We ran PBEsol+DMFT at 600 K with a fixed double counting, paramagnetic on NbCrGe [P-62m] (double counting: fixed, bands: pbesol, kelvin: 600) and found that its DMFT-calculated electronic gap of the paramagnet is 0.0 eV, its ratio of the DMFT effective mass to the band mass is 1.40, its Sommerfeld parameter γ per f.u. in dynamical mean-field theory (DMFT) is 5.0 mJ/(mol K²), its maximum persistent local magnetic moment along one axis in the paramagnetic state (DMFT) is 0.40 Bohr magnetons and its maximum root-mean-square z component of the instantaneous local moment in DMFT is 2.04 Bohr magnetons.
We ran PBEsol+DMFT at 600 K with a fixed double counting, paramagnetic on Fe₈Co₂Al₉Si [P4/m] (double counting: fixed, bands: pbesol, kelvin: 600) and found that its DMFT-calculated electronic gap of the paramagnet is 0.0 eV, its ratio of the DMFT effective mass to the band mass is 2.44, its Sommerfeld parameter γ per f.u. in dynamical mean-field theory (DMFT) is 90.7 mJ/(mol K²), its maximum persistent local magnetic moment along one axis in the paramagnetic state (DMFT) is 0.92 Bohr magnetons and its maximum root-mean-square z component of the instantaneous local moment in DMFT is 1.85 Bohr magnetons.
When Co₂Pd₁₄S₇ [Fmm2] (double counting: fixed, bands: pbesol, kelvin: 600) is calculated with PBEsol+DMFT at 600 K with a fixed double counting, paramagnetic, the DMFT-calculated electronic gap of the paramagnet is 0.0 eV, the maximum persistent local magnetic moment along one axis in the paramagnetic state (DMFT) is 1.80 Bohr magnetons and the maximum root-mean-square z component of the instantaneous local moment in DMFT is 1.97 Bohr magnetons.
When NiAs-type NbS [P63/mmc] is calculated with PBEsol+DMFT at 600 K with a fixed double counting, paramagnetic, the DMFT-calculated electronic gap of the paramagnet is 0.0 eV, the ratio of the DMFT effective mass to the band mass is 1.12, the Sommerfeld parameter γ per f.u. in dynamical mean-field theory (DMFT) is 3.6 mJ/(mol K²), the instantaneous local moment from dynamical mean-field theory is 1.692 Bohr magnetons and the long-time local moment from DMFT is 0.14 Bohr magnetons.
When MnRu₄ [R-3m] (double counting: fixed, bands: pbesol, kelvin: 600) is calculated with PBEsol+DMFT at 600 K with a fixed double counting, paramagnetic, the DMFT-calculated electronic gap of the paramagnet is 0.0 eV, the long-time local moment from DMFT is 2.95 Bohr magnetons and the instantaneous local moment from dynamical mean-field theory is 3.31 Bohr magnetons.
We ran PBEsol+DMFT at 600 K with a fixed double counting, paramagnetic on La₂₁Fe₈C₁₂Sb₇ [Fm-3m] (double counting: fixed, bands: pbesol, kelvin: 600) and found that its DMFT-calculated electronic gap of the paramagnet is 0.0 eV, its ratio of the DMFT effective mass to the band mass is 1.22, its Sommerfeld parameter γ per f.u. in dynamical mean-field theory (DMFT) is 74.9 mJ/(mol K²), its maximum persistent local magnetic moment along one axis in the paramagnetic state (DMFT) is 0.53 Bohr magnetons and its maximum root-mean-square z component of the instantaneous local moment in DMFT is 1.90 Bohr magnetons.
When Nb2Fe [P-3m1] (double counting: fixed, bands: pbesol, kelvin: 600) is calculated with PBEsol+DMFT at 600 K with a fixed double counting, paramagnetic, the DMFT-calculated electronic gap of the paramagnet is 0.0 eV, the ratio of the DMFT effective mass to the band mass is 1.53, the Sommerfeld parameter γ per f.u. in dynamical mean-field theory (DMFT) is 8.1 mJ/(mol K²), the maximum persistent local magnetic moment along one axis in the paramagnetic state (DMFT) is 0.61 Bohr magnetons and the maximum root-mean-square z component of the instantaneous local moment in DMFT is 1.89 Bohr magnetons.
When V₂Mn₂C₃ [R-3m] (double counting: fixed, bands: r2scan, kelvin: 600) is calculated with r2SCAN+DMFT at 600 K with a fixed double counting, paramagnetic, the DMFT-calculated electronic gap of the paramagnet is 0.0 eV, the maximum persistent local magnetic moment along one axis in the paramagnetic state (DMFT) is 1.07 Bohr magnetons and the maximum root-mean-square z component of the instantaneous local moment in DMFT is 2.22 Bohr magnetons.
We ran r2SCAN+DMFT at 600 K with a fixed double counting, paramagnetic on Fe3CoGa [R-3m] (double counting: fixed, bands: r2scan, kelvin: 600) and found that its DMFT-calculated electronic gap of the paramagnet is 0.0 eV, its long-time local moment from DMFT is 2.53 Bohr magnetons and its maximum root-mean-square z component of the instantaneous local moment in DMFT is 2.75 Bohr magnetons.
When MAB phase Mn₂AlB₂ is calculated with r2SCAN+DMFT at 600 K with a fixed double counting, paramagnetic, the DMFT-calculated electronic gap of the paramagnet is 0.0 eV. When it is measured, the band gap is 0 eV (metallic, no gap).
We ran PBEsol+DMFT at 600 K with a fixed double counting, paramagnetic on CdTi2Se4 [Fd-3m] (double counting: fixed, bands: pbesol, kelvin: 600) and found that its DMFT-calculated electronic gap of the paramagnet is 0.0 eV, its ratio of the DMFT effective mass to the band mass is 2.13, its Sommerfeld parameter γ per f.u. in dynamical mean-field theory (DMFT) is 52.3 mJ/(mol K²), its maximum persistent local magnetic moment along one axis in the paramagnetic state (DMFT) is 0.78 Bohr magnetons and its maximum root-mean-square z component of the instantaneous local moment in DMFT is 1.57 Bohr magnetons.
When LuNiGa [Pnma] is calculated with PBEsol+DMFT at 600 K with a fixed double counting, paramagnetic, the DMFT-calculated electronic gap of the paramagnet is 0.0 eV, the ratio of the DMFT effective mass to the band mass is 1.09, the Sommerfeld parameter γ per f.u. in dynamical mean-field theory (DMFT) is 4.4 mJ/(mol K²), the maximum root-mean-square z component of the instantaneous local moment in DMFT is 1.01 Bohr magnetons and the maximum persistent local magnetic moment along one axis in the paramagnetic state (DMFT) is 0.04 Bohr magnetons.
When La₄Ni₃Sn₄ [R3] is calculated with PBEsol+DMFT at 600 K with a fixed double counting, paramagnetic, the DMFT-calculated electronic gap of the paramagnet is 0.0 eV, the ratio of the DMFT effective mass to the band mass is 1.12, the Sommerfeld parameter γ per f.u. in dynamical mean-field theory (DMFT) is 21.8 mJ/(mol K²), the maximum root-mean-square z component of the instantaneous local moment in DMFT is 1.01 Bohr magnetons and the maximum persistent local magnetic moment along one axis in the paramagnetic state (DMFT) is 0.10 Bohr magnetons.
We ran r2SCAN+DMFT at 600 K with a fixed double counting, paramagnetic on ZrTiMn₃Ni [R3m] (double counting: fixed, bands: r2scan, kelvin: 600) and found that its DMFT-calculated electronic gap of the paramagnet is 0.0 eV, its maximum persistent local magnetic moment along one axis in the paramagnetic state (DMFT) is 1.34 Bohr magnetons and its maximum root-mean-square z component of the instantaneous local moment in DMFT is 2.45 Bohr magnetons.
We ran PBEsol+DMFT at 600 K with a fixed double counting, paramagnetic on NiPd₆Se₄ [P2₁2₁2] (double counting: fixed, bands: pbesol, kelvin: 600) and found that its DMFT-calculated electronic gap of the paramagnet is 0.0 eV, its ratio of the DMFT effective mass to the band mass is 1.28, its Sommerfeld parameter γ per f.u. in dynamical mean-field theory (DMFT) is 15.3 mJ/(mol K²), its maximum persistent local magnetic moment along one axis in the paramagnetic state (DMFT) is 0.24 Bohr magnetons and its maximum root-mean-square z component of the instantaneous local moment in DMFT is 1.03 Bohr magnetons.
We ran PBEsol+DMFT at 600 K, paramagnetic on Ga₂IrO₆ [P4₂/mnm] (double counting: following, bands: pbesol, kelvin: 600) and found that its DMFT-calculated electronic gap of the paramagnet is 0.0 eV, its maximum persistent local magnetic moment along one axis in the paramagnetic state (DMFT) is 1.00 Bohr magnetons and its maximum root-mean-square z component of the instantaneous local moment in DMFT is 1.77 Bohr magnetons.
We ran PBEsol+DMFT at 600 K with a fixed double counting, paramagnetic on Sc₂Mn₃Fe [Cmcm] (double counting: fixed, bands: pbesol, kelvin: 600) and found that its DMFT-calculated electronic gap of the paramagnet is 0.0 eV, its maximum persistent local magnetic moment along one axis in the paramagnetic state (DMFT) is 2.12 Bohr magnetons and its maximum root-mean-square z component of the instantaneous local moment in DMFT is 2.85 Bohr magnetons.
We ran PBEsol+DMFT at 600 K with a fixed double counting, paramagnetic on CaCo₂P₂ [I4/mmm] (double counting: fixed, bands: pbesol, kelvin: 600) and found that its DMFT-calculated electronic gap of the paramagnet is 0.0 eV, its ratio of the DMFT effective mass to the band mass is 1.62, its Sommerfeld parameter γ per f.u. in dynamical mean-field theory (DMFT) is 25.7 mJ/(mol K²), its maximum persistent local magnetic moment along one axis in the paramagnetic state (DMFT) is 0.34 Bohr magnetons and its maximum root-mean-square z component of the instantaneous local moment in DMFT is 1.38 Bohr magnetons.
We ran PBEsol+DMFT at 600 K with a fixed double counting, paramagnetic on LiCo₂Ge [Fm-3m] (double counting: fixed, bands: pbesol, kelvin: 600) and found that its DMFT-calculated electronic gap of the paramagnet is 0.0 eV, its ratio of the DMFT effective mass to the band mass is 1.47, its Sommerfeld parameter γ per f.u. in dynamical mean-field theory (DMFT) is 5.7 mJ/(mol K²), its maximum persistent local magnetic moment along one axis in the paramagnetic state (DMFT) is 0.15 Bohr magnetons and its maximum root-mean-square z component of the instantaneous local moment in DMFT is 1.37 Bohr magnetons.
When Ti₅VCrBi [P4/mmm] is calculated with PBEsol+DMFT at 600 K with a fixed double counting, paramagnetic, the DMFT-calculated electronic gap of the paramagnet is 0.0 eV, the instantaneous local moment from dynamical mean-field theory is 4.1 Bohr magnetons and the long-time local moment from DMFT is 3.93 Bohr magnetons.
When NiPd₂ [P4/mmm] is calculated with PBEsol+DMFT at 600 K with a fixed double counting, paramagnetic, the DMFT-calculated electronic gap of the paramagnet is 0.0 eV, the ratio of the DMFT effective mass to the band mass is 1.90, the Sommerfeld parameter γ per f.u. in dynamical mean-field theory (DMFT) is 33.2 mJ/(mol K²), the maximum root-mean-square z component of the instantaneous local moment in DMFT is 1.08 Bohr magnetons and the maximum persistent local magnetic moment along one axis in the paramagnetic state (DMFT) is 0.60 Bohr magnetons.
When L12 Ni₃Pt (double counting: fixed, bands: pbesol, kelvin: 600) is calculated with PBEsol+DMFT at 600 K with a fixed double counting, paramagnetic, the DMFT-calculated electronic gap of the paramagnet is 0.0 eV, the ratio of the DMFT effective mass to the band mass is 1.78, the Sommerfeld parameter γ per f.u. in dynamical mean-field theory (DMFT) is 36.5 mJ/(mol K²), the maximum persistent local magnetic moment along one axis in the paramagnetic state (DMFT) is 0.30 Bohr magnetons and the maximum root-mean-square z component of the instantaneous local moment in DMFT is 1.06 Bohr magnetons.